The first electron affinity of indium is 37 kJ/mol.

Helium has no positive first electron affinity: its atomic anion is unbound.

The element lutetium has a first electron affinity of 23 kJ/mol.

Tables give the first electron affinity of terbium as 13 kJ/mol.

The first electron affinity of manganese is not positive, as its atom forms no stable anion.

The first electron affinity of the arsenic atom is 78 kJ/mol.